Experimental results

## SiC (α, hexagonal, P63mc, 12 atoms per cell)
Lab-measured results
unit cell volume: 123.3 Å³, or 10.28 Å³ per atom

## XeF2 (body-centered tetragonal, I4/mmm, Z = 2)
Lab-measured results
unit cell volume: 130.5 Å³, or 21.74 Å³ per atom

## BiBrO (P4/nmm, 6 atoms per cell, diffraction)
Lab-measured results
unit cell volume: 124.5 Å³, or 20.76 Å³ per atom

## RhSn2 (C16, I4/mcm, 12 atoms per cell, above 500 C form)
Lab-measured results
unit cell volume: 231 Å³, or 19.25 Å³ per atom

## ZrGaNi2 (Fm-3m, Z = 4, diffraction)
Lab-measured results
unit cell volume: 227.3 Å³, or 14.21 Å³ per atom

## FeH6C6S2N2Cl2 (C2/c, 76 atoms per cell, diffraction)
Lab-measured results
unit cell volume: 985.6 Å³, or 12.97 Å³ per atom

## Cd2PCl2 (P21/c, Z = 4, diffraction)
Lab-measured results
unit cell volume: 477.9 Å³, or 23.90 Å³ per atom

## HPbC2SN3 (Pbca, 64 atoms per cell, 296 K, diffraction)
Lab-measured results
unit cell volume: 979 Å³, or 15.30 Å³ per atom

## CdS (F-43m, 8 atoms per cell, diffraction)
Lab-measured results
unit cell volume: 196.1 Å³, or 24.52 Å³ per atom

## NaH9C4O7 (P-1, Z = 2, 25 K, diffraction)
Lab-measured results
unit cell volume: 399.4 Å³, or 9.51 Å³ per atom

## Bi4Te3 (rhombohedral natural superlattice of Bi2Te3 quintuple layers and Bi bilayers, R-3m, hexagonal axes, Z = 3, hexagonal setting, quoted crystal structure determination)
Lab-measured results
unit cell volume: 718.7 Å³, or 34.22 Å³ per atom

## GeP3 (R-3m, hexagonal axes, Z = 6, diffraction)
Lab-measured results
unit cell volume: 427.5 Å³, or 17.81 Å³ per atom

## KTiAsO5 (Pna21, Z = 8, diffraction)
Lab-measured results
unit cell volume: 931.6 Å³, or 14.56 Å³ per atom

## Cu2MnAl (bcc, Fm-3m, 16 atoms per cell, 298 K)
Lab-measured results
unit cell volume: 211.7 Å³, or 13.23 Å³ per atom

## Cu3SbSe4 (I-42m, 16 atoms per cell, 298 K)
Lab-measured results
unit cell volume: 359.8 Å³, or 22.49 Å³ per atom

## ScF3 (cubic ReO3-type, Pm-3m, Z = 1, synchrotron X-ray powder diffraction)
Lab-measured results
unit cell volume: 64.55 Å³, or 16.14 Å³ per atom

## Si3N4 (β, P63/m, Z = 2)
Lab-measured results
unit cell volume: 145.5 Å³, or 10.39 Å³ per atom

## Ni3Sn (LT, Mg3Cd type, P63/mmc, 8 atoms per cell, powder, X-ray diffraction)
Lab-measured results
unit cell volume: 103.1 Å³, or 12.89 Å³ per atom

## Mo8O23 (P2/c, Z = 2, diffraction)
Lab-measured results
unit cell volume: 873.8 Å³, or 14.09 Å³ per atom

## V2Se2O9 (P21/c, Z = 4, 293 K, diffraction)
Lab-measured results
unit cell volume: 687.8 Å³, or 13.23 Å³ per atom

## KRb2ScF6 (Fm-3m, 40 atoms per cell, 300 K, diffraction)
Lab-measured results
unit cell volume: 733.6 Å³, or 18.34 Å³ per atom

## Gd2Fe17 (Th2Zn17 type, R-3m, hexagonal axes, 57 atoms per cell)
Lab-measured results
unit cell volume: 776.6 Å³, or 13.62 Å³ per atom

## YCrO3 (orthorhombic distorted perovskite, Pnma, 20 atoms per cell, ceramic, 300 K, Pnma setting, powder XRD)
Lab-measured results
unit cell volume: 217.9 Å³, or 10.89 Å³ per atom

## AlFe (Pm-3m, 2 atoms per cell, diffraction)
Lab-measured results
unit cell volume: 24.64 Å³, or 12.32 Å³ per atom

## Sr2TcO4 (I4/mmm, 14 atoms per cell, X-ray powder diffraction)
Lab-measured results
unit cell volume: 193.7 Å³, or 13.83 Å³ per atom

## TbAl2Ge2 (P-3m1, 5 atoms per cell, diffraction)
Lab-measured results
unit cell volume: 103.6 Å³, or 20.72 Å³ per atom

## GdAgGe (P-62m, 9 atoms per cell, diffraction)
Lab-measured results
unit cell volume: 188.3 Å³, or 20.92 Å³ per atom

## NiCo2O4 (spinel, Fd-3m, Z = 8)
Lab-measured results
unit cell volume: 533.8 Å³, or 9.53 Å³ per atom

## MgO (face-centred cubic, Fm-3m, 8 atoms per cell)
Lab-measured results
unit cell volume: 74.78 Å³, or 9.35 Å³ per atom

## HfN (fcc, Fm-3m, Z = 4)
Lab-measured results
unit cell volume: 92.35 Å³, or 11.54 Å³ per atom

## WOCl4 (tetragonal, I4, Z = 2, X-ray powder diffraction)
Lab-measured results
unit cell volume: 285.7 Å³, or 23.81 Å³ per atom

## Pd2As (β, Fe2P type (C22), P-62m, 9 atoms per cell, single crystal, single-crystal X-ray diffraction)
Lab-measured results
unit cell volume: 136.7 Å³, or 15.19 Å³ per atom